compound & space group & case & method & remark & result & lab value \\
\hline
L12 VIr$_{3}$ & - & pressure: 2 GPa & PBEsol+DMFT & - & largest lasting magnetic moment of any d shell in the paramagnetic regime 0.118 μ_B; largest instantaneous d-shell moment m$_{inst}$ 1.814 μ_B; quasiparticle mass renormalisation 1.090 & - \\
orthorhombic BiInO$_{3}$ & Pna2$_{1}$, no. 33 & indium antisite on the bismuth site (In$_\text{Bi}$), growth conditions giving the lowest defect formation energy & r²SCAN with HSE06 band edges & further charges may be stable & formation energy (charge 0, Fermi level at VBM) 0.84 eV; formation energy (charge -1, Fermi level at VBM) 4.17 eV; formation energy (charge -2, Fermi level at VBM) 7.15 eV & - \\
orthorhombic HfNiAu & Cmcm, no. 63 & - & r²SCAN & - & ρλ product along the least favorable axis 20.8 ×10⁻¹⁶ Ω m² & - \\
orthorhombic SrCaZnP$_{2}$ & Cmc2$_{1}$, no. 36 & carbon-on-phosphorus substitution (C$_\text{P}$), Wyckoff position 4a (0, 0.17, 0.73) & r²SCAN with HSE06 band edges & further charges may be stable & (0/1-) charge transition level above the VBM 0.15 eV; (0/1-) charge transition level below the CBM 0.85 eV & - \\
monoclinic PdRh$_{2}$Te$_{6}$ & C2/m, no. 12 & - & r²SCAN+rVV10 & - & 4d-projected local density of states at the Fermi level per eV per palladium atom 0.38; 4d-projected local density of states at the Fermi level per eV per rhodium atom 0.38; 5s-projected local density of states at the Fermi level per eV per tellurium atom 0.039; 5p-projected local density of states at the Fermi level per eV per tellurium atom 0.30 & - \\
Ag3TiF7 & R3m & - & HSE06 & - & calculated E$_{gap}$ 3.38 eV & - \\
Al$_{0.5}$Hf$_{0.5}$O$_{1.32}$N$_{0.29}$ glass & - & - & r²SCAN+rVV10 & a learned potential made the glass & dens. 6.87 g/cm³ & - \\
Y3Cu4Ge4 & Immm & - & r²SCAN & - & mean imaginary part of the interband dielectric function from 800 to 2500 nm 18 & - \\
SiGeO4 & P1 & +0.5% biaxial strain in the (100) plane & r²SCAN & - & longest Ge bond length in the first coordination shell 1.745 Å; out-of-plane strain normal to (100) -0.100 % & - \\
hexagonal ScFe$_{6}$Ge$_{6}$ & P6/mmm, no. 191 & (10$\bar{1}$0) surface, top layer 2 Ge, then 4 Fe and, on the other side, top layer ScFe$_{2}$Ge$_{2}$, then 2 Ge & r²SCAN & - & mean specific surface energy 1.38 J/m²; directionally averaged mean tensile surface stress f 1.2 N/m & - \\
KNbO$_{3}$/Ca$_{0.5}$Pb$_{0.5}$Zr$_{0.75}$Ti$_{0.25}$O$_{3}$ heterojunction, pseudomorphic on Ca$_{0.5}$Pb$_{0.5}$Zr$_{0.75}$Ti$_{0.25}$O$_{3}$(001) & - & - & a dielectric-dependent hybrid+SOC & this method failed a lab check: barrier for electrons & conduction-band edge of the second layer above that of the first layer 1.296 eV & - \\
Ta$_{2}$O$_{5}$-SiO$_{2}$ glass (37.4 mol% SiO$_{2}$, balance Ta$_{2}$O$_{5}$) & - & - & r²SCAN+rVV10 & a learned potential made the glass & dens. 6.37 g/cm³ & - \\
C3H3BrN2O3 & P21/m & +1% biaxial strain in the (100) plane, other dimensions held & rVV10 & doubtful & orientationally averaged effective hole mass (harmonic average) 3.003 mₑ & - \\
BeZn5S6 & P3m1 & - & r²SCAN & - & mass per unit volume 3.899 g/cm³; average nearest-neighbor distance 2.276 Å; lattice parameter a 3.746 Å; c-axis length 18.51 Å; mean distance d$_{avg}$ of the 4 nearest atoms from the S site 2.302 Å & - \\
orthorhombic Ba$_{3}$In$_{11}$ & Immm, no. 71 & - & r²SCAN & - & imaginary part of the interband dielectric function at 0.5 eV 90; imaginary part of the interband dielectric function at 0.75 eV 52; imaginary part of the interband dielectric function at 1 eV 39; imaginary part of the interband dielectric function at 1.25 eV 32; imaginary part of the interband dielectric function at 1.5 eV 28; imaginary part of the interband dielectric function at 2 eV 23 & - \\
orthorhombic Ca$_{2}$BiIrO$_{8}$ & Cmmm, no. 65 & valence-band holes & r²SCAN+SOC & The undoped crystal's own electrons and holes change the coefficient by 10 μV/K or more up to 10¹⁹ per cm³ at 600 K and up to 10²⁰ at 900 K, and the second set's often at heavier doping and lower temperature too. Those values hang on the gap, and on giving electrons and holes the same relaxation time. r2SCAN usually makes a gap too narrow. HSE06 gives these bands a gap of 1.25 eV & thermopower at room temperature for a doping level of 1e+18 cm⁻³ 692 μV/K; thermopower at room temperature for a doping level of 1e+19 cm⁻³ 498 μV/K; thermopower at room temperature for a doping level of 1e+20 cm⁻³ 300 μV/K; thermopower at room temperature for a doping level of 1e+21 cm⁻³ 111 μV/K & - \\
InGaN2 & I-42d & - & r²SCAN & - & valence-band hole effective mass within the ab plane 0.96 mₑ; hole effective mass along c 0.90 mₑ & - \\
tetragonal Zr$_{5}$Co$_{2}$Ga & I4/mcm, no. 140 & - & r²SCAN & - & mean Bader basin volume V$_{Bader}$ of Zr 16.8 Å³; mean Bader basin volume V$_{Bader}$ of Co 20.5 Å³; mean Bader basin volume V$_{Bader}$ of Ga 26.0 Å³ & - \\
CdZn4Se5 & I-4m2 & Al on Zn's site, site 4e at 0 0 0.39 & DD-RSH-CAM & - & (1+/0) charge transition level above the VBM 2.68 eV; (1+/0) charge transition level below the CBM 0.02 eV & - \\
half-Heusler TmNiSb & - & - & HSE06 & 4f levels left out & calculated smallest direct gap 1.52 eV; bandgap calculated with spin–orbit coupling (SOC) 0.39 eV; calculated min. direct gap (incl. SOC) 1.45 eV & band gap = 0.26 eV (polycrystal, 97% dense, Arrhenius fit of the intrinsic resistivity above 750 K) \\
trigonal SrPuRuO$_{6}$ & P$\bar{3}$1c, no. 163 & - & r²SCAN & - & magnitude of the Pu spin magnetic moment with spin-orbit coupling 2.50 μ_B; magnitude of the Ru spin magnetic moment with spin-orbit coupling 1.49 μ_B; magnitude of the O spin magnetic moment with spin-orbit coupling 0.13 μ_B & - \\
triclinic C$_{4}$H$_{16}$B$_{2}$N$_{2}$ & P$\bar{1}$, no. 2 & - & r²SCAN+rVV10 & - & elastic stiffness constant C$_{44}$ 7.9 GPa; elastic stiffness constant C$_{55}$ 4.5 GPa; elastic stiffness constant C$_{66}$ 7.6 GPa; elastic stiffness constant C$_{14}$ 0.1 GPa; elastic stiffness constant C$_{15}$ 0.2 GPa; elastic stiffness constant C$_{16}$ -1.6 GPa & - \\
Li2AgSO4F & P-42m & - & r²SCAN & - & orientationally averaged effective hole mass (harmonic average) 1.403 mₑ; highest zone-center phonon frequency of the computed cell 1105 cm-1 & - \\
URh5Al2 & I4/mmm & - & HISS & - & calculated E$_{gap}$ 0.00 eV & - \\
tetragonal ZnBeSe$_{2}$ & P$\bar{4}$m2, no. 115 & (100) surface, top layer BeSe, then ZnSe and, on the other side, top layer ZnSe, then BeSe & r²SCAN & - & mean specific surface energy 0.47 J/m²; lowest empty surface level below the bottom of the conduction band 0.42 eV; directionally averaged mean tensile surface stress f 0.4 N/m & - \\
Ti2MoP2 & P4/mbm & - & r²SCAN & metallic, and in good metals electrons carry most of the heat & K/G 1.68; longitudinal wave velocity 7.36 km s⁻¹; sound velocity v$_{T}$ (shear mode) 4.24 km s⁻¹; average elastic wave velocity v$_{m}$ 4.70 km s⁻¹; Debye temperature θ$_{D}$ 580 K; lower limit of lattice thermal conductivity 1.5 W m-1 K-1 & - \\
tetragonal KLiSn$_{4}$Cl$_{10}$ & I422, no. 97 & pressure: 1.5 GPa & PBEsol & - & average electron effective mass 0.54 mₑ & - \\
ScTi3N4 & Cmmm & - & PBEsol & - & lattice parameter a 6.034 Å; b-axis length 8.520 Å; c-axis length 3.010 Å; mass per unit volume 5.249 g/cm³; average nearest-neighbor distance 2.112 Å & - \\
orthorhombic ZnPt$_{3}$O$_{6}$ & Cmmm, no. 65 & conduction electrons & HSE06+SOC & - & thermopower at 600 K for a doping level of 1e+18 cm⁻³ -670 μV/K; thermopower at 600 K for a doping level of 1e+19 cm⁻³ -474 μV/K; thermopower at 600 K for a doping level of 1e+20 cm⁻³ -295 μV/K; thermopower at 600 K for a doping level of 1e+21 cm⁻³ -160 μV/K & - \\
I41/a BaAu2O4(112) on F-43m GaP(110) & - & - & r²SCAN+rVV10 & - & closest atomic contact across the interface 1.56 Å & - \\
LiBeB5As & Cmce & - & r²SCAN+rVV10 & - & enthalpy of formation -0.26 eV atom⁻¹ & - \\
CuCd2GaS4 & Cm & - & r²SCAN & - & cell volume per atom 21.9 Å³ per atom & - \\